Computed values

| compound | space group | system | theory | cell volume per atom [Å³ per atom] | measured |
|---|---|---|---|---|---|
| Pt2GaSn | P63/mmc | - | r²SCAN | 17.6 | - |
| SrMnGe | P4/nmm | - | r2SCAN+rVV10 | 23.7 | volume = 24.26 Å³/atom (diffraction) |
| CaPd₆Ag₆ | Immm | - | r²SCAN | 17.5 | - |
| CuAl2-type dimolybdenum boride | - | under biaxial strain of -3% in the (100) plane | r²SCAN | 11.8 | unstrained Mo2B (I4/mcm): volume = 12.15 Å³/atom (diffraction) |